Calculated properties

Task: estimate the r2SCAN meta-GGA result for Al₁₁Ti₅ [P4mm].
Answer: CIELAB lightness L* 79, a* 0.00, color parameter b* 1 and metric chroma C*ab 1

When TiSi2 (Fddd) is measured, a = 4.8, b = 8.27, c = 8.55 Å (quoted from Rosenkranz and Frommeyer, on the paper's own axes).
Task: estimate the BLYP result for C54-TiSi₂.
Answer: unit cell dimension a 4.905 Å, lattice constant b 8.490 Å and c lattice constant 8.631 Å